formula, symmetry, experimental value, method, result
molybdenum(IV) telluride, "P-6m2, hexagonal", "MoTe2 (2H, P63/mmc): band gap 0.88 eV (300 K, infrared measurement at ambient conditions); MoTe2 (P63/mmc): smallest direct gap 1.06 eV (roughly, as the A exciton's energy, at an unstated temperature, by spectroscopic ellipsometry, on exfoliated multilayer flakes)", r²SCAN+rVV10, calculated least direct gap 1.10 eV; calculated band gap with spin-orbit coupling 0.92 eV
manganese iridium oxide MnIrO4, "Pnc2, orthorhombic", -, HSE06, calculated least direct gap 0.57 eV
Li4FeSbO6, C2, -, r²SCAN+U, calculated least direct gap 2.79 eV; calculated band gap with spin-orbit coupling 2.77 eV
pyrite-type ZnSe2, Pa-3, -, HSE06, calculated least direct gap 2.00 eV; calculated band gap with spin-orbit coupling 1.65 eV